Computed values

Formula; Symmetry; System; Theory; Remark; Result; measured
AlHg2AgSe4; I-42m; Ag 3d5/2 core electrons; HSE; -; binding energy relative to the valence band maximum 364.89 eV; -
SrRbCO3F; P-6m2; -; r2SCAN+D3(BJ); -; average volume per atom 16.4 Å³ per atom; volume 16.65 Å³/atom (293 K, diffraction)
Zr2KN3; I4/mmm; (213) face; r²SCAN; -; surface energy 1.47 J/m²; -
bixbyite In2O3; -; vacancy-hydrogen pair (V(O)–H(i)); HSE; the atom fills the vacancy; "charge-state transition level (+3/+1) referenced to the VBM 2.02 eV; charge-state transition level (+3/+1) under the CBM 0.58 eV"; -
PdBaS2; Cmcm; p-type carriers; r2SCAN + SOC; The undoped crystal's own electrons and holes change the coefficient by 10 μV/K or more up to 10¹⁸ per cm³ at 300 K, up to 10¹⁹ at 600 K and up to 10²⁰ at 900 K, and the second set's often at heavier doping and lower temperature too. Those values, of which some even have their sign reversed, hang on the gap, and on giving electrons and holes the same relaxation time. r2SCAN usually makes a gap too narrow. HSE06 gives these bands a gap of 1.19 eV; "absolute Seebeck coefficient S(T = 900 K) at doping level N = 1e+18 cm⁻³ -111 uV/K; absolute Seebeck coefficient S(T = 900 K) at doping level N = 1e+19 cm⁻³ -76 uV/K; absolute Seebeck coefficient S(T = 900 K) at doping level N = 1e+20 cm⁻³ 188 uV/K; absolute Seebeck coefficient S(T = 900 K) at doping level N = 1e+21 cm⁻³ 147 uV/K"; -
CaMg7Cd8Te8Se8; P1; -; HSEsol; -; ΔHf -0.96 eV atom⁻¹; -
AgHg2GaS4; I-42m; Hg on Ag's site, in the growth that favours it most; r2SCAN with HSE06 band edges; -; "formation energy E_f of the defect with charge +1 for a Fermi level at the top of the valence band -0.96 eV; formation energy E_f of the defect with charge 0 for a Fermi level at the top of the valence band 0.23 eV"; -
Al6Cu3Sr2; P-62m; -; r²SCAN; -; density of electronic states at εF 0.34 per eV per atom; -